When rhombohedral Cu4SbP10 (R3m, no. 160) is calculated with r2SCAN, the volume is 18.0 Å3/atom. We ran r2SCAN on rhombohedral cesium cadmium zinc fluoride (Cs2Cd3ZnF12) (R-3m, no. 166) and found that its volume is 18.2 Å3/atom. When trigonal niobium molybdenum sulfide (NbMoS4) (P-3m1, no. 164) is calculated with LDA, the volume is 17.4 Å3/atom. We ran PBEsol on hexagonal erbium phosphide (ErP) (P63/mmc, no. 194) and found that its volume is 22.3 Å3/atom. We ran r2SCAN on monoclinic Cu2C2N3H2Br2 (C2/c, no. 15) and found that its volume is 14.5 Å3/atom. Measurements on Cu2C2N3H2Br2 (C2/c) find a volume of 14.21 Å³/atom (90 K, diffraction). We ran r2SCAN+rVV10 on triclinic lithium palladium scandium oxide (Li6PdSc2O7) (P-1, no. 2) and found that its volume is 10.4 Å3/atom. We ran r2SCAN on Eu2VO4(CO3) (P-1) and found that its volume is 12.8 Å3/atom. When orthorhombic BaZnSbTe4 (Pnnm, no. 58) is calculated with r2SCAN+rVV10, the volume is 37.3 Å3/atom. We ran r2SCAN on rock salt PmN and found that its volume is 16.6 Å3/atom. We ran r2SCAN+rVV10 on hexagonal francium neptunium telluride (FrNpTe2) (P63/mmc, no. 194) and found that its volume is 41.9 Å3/atom. We ran r2SCAN on benitoite-type KCaP3O9 and found that its volume is 15.0 Å3/atom. Experiment gives KCaP3O9 (P-6c2) a volume of 14.88 Å³/atom (293 K, diffraction). When orthorhombic Cs3ClBr2 (Immm, no. 71) is calculated with HSE06, the volume is 47.6 Å3/atom. When orthorhombic La6CuIn5 intermetallic (Cmmm, no. 65) is calculated with r2SCAN, the volume is 30.1 Å3/atom. When antiperovskite Co3CuN is calculated with rSCAN, the volume is 10.3 Å3/atom. When monoclinic rubidium strontium tin sulfide (Rb2SrSn2S4) (C2/m, no. 12) is calculated with HSE06, the volume is 31.0 Å3/atom. When tetragonal BeCN2 (I-4m2, no. 119) (-1% [001] uniaxial strain) is calculated with r2SCAN, the volume is 9.5 Å3/atom.